Computed values

r2SCAN+U run on lanthanum iron borate (R32) finished: formation energy = -2.5 eV/atom
r2SCAN+rVV10 run on Cs2LuScS4 (P-3m1) finished: formation energy = -2.1 eV/atom
r2SCAN meta-GGA run on Ag2Ta2O3F6 (P212121) finished: formation energy = -2.7 eV/atom
r2SCAN meta-GGA run on La4InAlTiTa4O20 (P-1) finished: formation energy = -3.3 eV/atom
r2SCAN meta-GGA run on Ca2LuSe3 (P-3m1) finished: formation energy = -2.1 eV/atom
HSE06+D3(BJ) run on ZrTiSnSe6 (P3m1) finished: formation energy = -1.1 eV/atom
r2SCAN+U run on Mg16Ni21O40 (C2/m) finished: formation energy = -1.9 eV/atom
rev-vdW-DF2 run on Cd3Pd3Zn2 (Immm) (remark: doubtful: it includes the strain energy of another functional's geometry) finished: formation energy = -0.3 eV/atom
r2SCAN+rVV10 run on C16H16NOP (P21) finished: formation energy = -0.1 eV/atom
r2SCAN meta-GGA run on SrCuZn6 (P4/mmm) finished: formation energy = -0.1 eV/atom
TPSS run on PbSiAs2 (I-42d) finished: formation energy = 0.0 eV/atom
DFT (PBEsol) run on cadmium nitride (R-3c) finished: formation energy = 0.5 eV/atom [measured: Cd3N2 (Ia-3): formation enthalpy = 39.8 kcal/mol (298 K)]
r2SCAN+rVV10 run on NaTlCaCl6 (P-31c) finished: formation energy = -1.8 eV/atom
r2SCAN meta-GGA run on NiPd2Sn4 (R-3m) finished: formation energy = -0.3 eV/atom
BEEF-vdW run on β-germanium disulfide finished: formation energy = -0.3 eV/atom [measured: formation enthalpy = -125 kJ/mol (at 298 K, by fluorine bomb calorimetry)]
r2SCAN meta-GGA run on Ta3CoB4 (Amm2) finished: formation energy = -0.7 eV/atom
r2SCAN meta-GGA run on SrPt3P (P4mm) finished: formation energy = -0.9 eV/atom
r2SCAN+rVV10 run on Fr2In2As2O (C2/m) finished: formation energy = -0.9 eV/atom
r2SCAN+rVV10 run on Cs2SiOSe2 (C2/m) finished: formation energy = -1.7 eV/atom
r2SCAN meta-GGA run on ordered Rb0.5K0.5AlTaO3F3 (Imm2) finished: formation energy = -3.4 eV/atom
r2SCAN meta-GGA run on Ca8N5 (R-3), no spin finished: formation energy = -0.9 eV/atom
r2SCAN meta-GGA run on Zr6ZnSn (P-6m2) finished: formation energy = -0.3 eV/atom
DFT (PBEsol) run on Ta4Co3Ru5Al4 (P-43m) finished: formation energy = -0.6 eV/atom
r2SCAN+SOC run on ordered K1.5Na0.5N2Cl (Cm) (remark: doubtful: it includes the strain energy of another functional's geometry) finished: formation energy = -0.9 eV/atom
r2SCAN meta-GGA run on AgCd2PuO6 (R3) finished: formation energy = -1.6 eV/atom
r2SCAN meta-GGA run on Sr2GeO3 (Pbcn) finished: formation energy = -2.6 eV/atom
BEEF-vdW run on Ni2P (I4/mcm) finished: formation energy = -0.3 eV/atom [measured: Ni2P (P-62m): formation enthalpy = -44 kcal/mol (298 K)]
PET-OMAD-S (machine-learned potential) run on HgCu (P-6m2) finished: formation energy = 0.2 eV/atom
r2SCAN+U run on YTiSi2O7 (C2) finished: formation energy = -3.4 eV/atom
DFT (PBEsol) run on ordered Cs2AuP0.5Sb0.5 (Amm2) finished: formation energy = -0.5 eV/atom
rMS-RPBEl run on InAl5P4Sb2 (P3m1) finished: formation energy = -0.4 eV/atom
r2SCAN meta-GGA run on CsBiCuF6 (P1) finished: formation energy = -2.4 eV/atom